Simulation summary

- MgZnBe3Se3S2 (Cmc21): r²SCAN+rVV10 V/N 18.5 A^3/atom
- sapphire (Al2O3), interstitial Cu atom: PBE0 metastable (0/+1) donor level above the valence band 8.10 eV
- PbSnS2 (P4/mmm): HSEsol V/N 24.7 A^3/atom
- C28H22N4O2 (P-1): r²SCAN+rVV10 Pugh ratio (K/G) 2.65, speed of sound (longitudinal) 3.74 km/s, transverse sound velocity 1.88 km/s, average elastic wave velocity vm 2.11 km/s, Debye temperature θD 296 K, theoretical minimum κL 0.93 W m-1 K-1
- Tm6ReO12 (R-3), (21-34) surface, ending in O (out of Tm6ReO12) over Tm6ReO11 (out of Tm6ReO12) and Tm6ReO12, from the bulk band edges: HSE06 (remark: 4f levels left out) surface electron affinity (EA) 3.42 eV
- amorphous Ge23Si16As7Se29.7S24.3: r²SCAN+D3 (remark: a learned potential made the glass) calculated Eg (without band tails) 1.959 eV
- CaSnO3 (R-3): r2SCAN position of the strongest Raman peak 624 1/cm, percent of the area under the Raman spectrum due to the strongest band 56, scattering efficiency of the strongest Raman line 140 ×10⁻⁹ per cm per sr, Raman efficiency summed over all modes 250 ×10⁻⁹ per cm per sr, isotropic average of the electronic dielectric tensor 3.58
- W0.5Nb0.5 (Im-3m), random alloy: r2SCAN V/N 16.8 A^3/atom
- Hg2SnSe4 (I-4): r²SCAN + spin-orbit coupling (remark: The undoped crystal's own electrons and holes change the coefficient by 10 μV/K or more up to 10¹⁸ per cm³ at 600 K and up to 10¹⁹ at 900 K, and the second set's often at heavier doping and lower temperature too. Those values, of which some even have their sign reversed, hang on the gap, and on giving electrons and holes the same relaxation time. r2SCAN usually makes a gap too narrow. HSE06 gives these bands a gap of 0.91 eV) intrinsic conductivity per unit relaxation time (σ/τ) at T = 300 K 6.6e-05 ×10¹⁸ per Ω m s, intrinsic conductivity per unit relaxation time (σ/τ) at T = 600 K 0.025 ×10¹⁸ per Ω m s, intrinsic conductivity per unit relaxation time (σ/τ) at T = 900 K 0.24 ×10¹⁸ per Ω m s
- Pd4Au2Ga (P1): r2SCAN plasma frequency ωp 4.33 eV, RMS Fermi velocity 5.83 ×10⁵ m/s, bulk resistivity × electron mean free path 16.2 ×10⁻¹⁶ Ω m², minimum plasma frequency 3.95 eV, largest intraband plasma frequency 4.76 eV, ρλ along the most favorable axis 13.6 ×10⁻¹⁶ Ω m²
- Cs2K2HgBi2 (R-3m): r²SCAN + spin-orbit coupling spin splitting of the valence band 0.00 meV, valence-band spin-splitting strength αv 0.00 eV Å, spin splitting of the conduction band 0.00 meV, coefficient α of the linear-in-k spin splitting in the conduction band 0.00 eV Å
- Ca2Nb2O7 (C2/m), at 300 K: r2SCAN phononic part of the thermal conductivity 5.0 W m-1 K-1, isotope-pure lattice thermal conductivity (LTC) 5.0 W m-1 K-1, lattice thermal conductivity of a polycrystal with 100 nm grains 3.5 W m-1 K-1, thermal diffusivity of the lattice 2.5 mm²/s, volumetric heat capacity at constant volume 1.99 MJ/(m³ K), anharmonic phonon linewidth as a percentage of phonon frequency (weighted by heat capacity) 2.9
- K2AmTe3O12 (R-3m): r²SCAN shifted to the HSE06 gap zero-frequency electronic refractive index 1.81, electronic contribution to the dielectric constant 3.27, 589 nm refractive index 1.85, birefringence Δn at long wavelengths 0.086, Δn at 589 nm 0.108, constringence 24
- Mg3Ni2Ge2 (Pbcm): r2SCAN plasma frequency ωp 2.77 eV, RMS Fermi velocity 4.09 ×10⁵ m/s, bulk resistivity × electron mean free path 28.7 ×10⁻¹⁶ Ω m², minimum plasma frequency 2.14 eV, largest intraband plasma frequency 3.35 eV, ρλ along the most favorable axis 21.2 ×10⁻¹⁶ Ω m²
- In (P4132), (001) surface, 8.1 Å film: GAM (remark: doubtful: it includes the strain energy of another functional's geometry) surface formation energy 0.19 J/m^2; vs experimental value: In (I4/mmm): mean surface energy = 0.63 J/m² (generally measured just below the melting point)
- PrCuPb (P63/mmc), positive charge carriers (holes): r²SCAN + spin-orbit coupling (remark: The undoped crystal's own electrons and holes change the coefficient by 10 μV/K or more up to 10²¹ per cm³ at 300 K, up to 10²¹ at 600 K and up to 10²¹ at 900 K, and the second set's often at heavier doping and lower temperature too. Those values, of which some even have their sign reversed, hang on the overlap, and on giving electrons and holes the same relaxation time. r2SCAN can close a real gap. In the DFT code and without spin-orbit coupling, HSE06 gives these bands no gap) thermopower S with 1e+18 carriers/cm³ at 300 K -7 μV K⁻¹, thermopower S with 1e+19 carriers/cm³ at 300 K -7 μV K⁻¹, thermopower S with 1e+20 carriers/cm³ at 300 K -7 μV K⁻¹, thermopower S with 1e+21 carriers/cm³ at 300 K -5 μV K⁻¹
- LuTaO4 (I41/a), at 20 GPa: LAK calculated lowest direct bandgap 5.013 eV
- Ca2ZnIn3 (Cm): r2SCAN V/N 25.4 A^3/atom
- Co3InGe2 (P6/mmm): r2SCAN modulus of rigidity (G) 82.8 GPa, Young's modulus 206 GPa, Poisson ratio (ν) 0.24, D_calc 8.25 g cm⁻³, inverse volume compressibility 134 GPa, universal anisotropy index A^U 0.10
- LaPd4In2 (I4/mmm): PET-MAD-S 1.6 (machine-learned potential) minimum optical phonon frequency ω_min at the Γ point (imaginary modes negative) 60.65 1/cm
- orthorhombic SrZrO3 (Pnma): r2SCAN bulk elastic modulus 160 GPa; vs experimental value: bulk modulus = 157 GPa (powder, quoted from McKnight et al. and Knight and Bull)
- CaY3In8 (R3m): PBEsol heat of formation -0.41 eV atom⁻¹
- CuFeSe4 (P2/m): r2SCAN stiffness coefficient c46 -1.2 GPa
- CuIn3 (P63/mmc): PET-MAD-S 1.6 (machine-learned potential) V/N 22.5 A^3/atom
- Mg2VN3 (Cmc21), Mg antisite on the vanadium site, in the growth that favours it most: r²SCAN with HSE06 band edges ΔEf(q = -3) with the Fermi energy at the VBM 9.81 eV
- YPtSn (P31m), substitutional La impurity at the Y site, 1 in 9: r2SCAN density of states within about 0.4 eV of the Fermi energy 0.318 states/eV per atom
- CuIn2AsSe2 (I-4m2): r²SCAN+rVV10 V/N 25.5 A^3/atom
- KH2PO4 (P2/c): r2SCAN electron mass 3° off the ab-plane normal 0.52 mₑ, effective electron mass m*e (⊥ to that direction) 0.54 mₑ
- Pu(TeO3)2 (P21/c): r²SCAN+U net magnetic moment μ 0.44 μ_B/atom
- Mo2FeNi (P4/mmm): r2SCAN g(EF) 0.71 per eV per atom
- BaGa4Se7 (Pc): r²SCAN+rVV10 and r²SCAN highest thickness-shear piezoelectric coupling K² 3.7 %, largest thin-film piezoelectric coefficient e31,f 0.45 C/m2, maximum energy harvesting figure of merit 1.6 GPa
- Bi2FeAlO6 (Pc): r²SCAN+U modulus of rigidity (G) 49.7 GPa, Young's modulus 130 GPa